Calculated properties

r2SCAN meta-GGA run on rocksalt gallium nitride (Fm-3m), calculated at 300 K finished: lattice thermal conductivity = 11 W/(m K), isotopically pure lattice thermal conductivity = 11 W/(m K), lattice thermal conductivity in 100 nm grains = 7.1 W/(m K), lattice thermal diffusivity = 3.1 mm²/s, isochoric heat capacity = 3.51 MJ/(m³ K), heat capacity weighted anharmonic linewidth percent of frequency = 5.9 [lab value: GaN (P63mc): thermal conductivity 230 W/(m K) (295 K)]
r2SCAN meta-GGA run on Al3O3(PO4) (R3m), at 600 K finished: lattice thermal conductivity = 6.4 W/(m K), isotopically pure lattice thermal conductivity = 6.4 W/(m K), lattice thermal conductivity in 100 nm grains = 5.0 W/(m K), lattice thermal diffusivity = 1.8 mm²/s, isochoric heat capacity = 3.50 MJ/(m³ K), heat capacity weighted anharmonic linewidth percent of frequency = 2.9
r²SCAN+rVV10 run on CdIn4As4Se (R3m), at 600 K finished: lattice thermal conductivity (a) = 4.3 W/(m K), lattice thermal conductivity (b) = 4.3 W/(m K), lattice thermal conductivity (c) = 3.5 W/(m K)
r²SCAN+rVV10 run on bismuth scandium selenide (BiScSe3) (P21/m), calculated at 300 K finished: lattice thermal conductivity (a) = 1.5 W/(m K), lattice thermal conductivity (b) = 2.9 W/(m K), lattice thermal conductivity (c) = 1.4 W/(m K)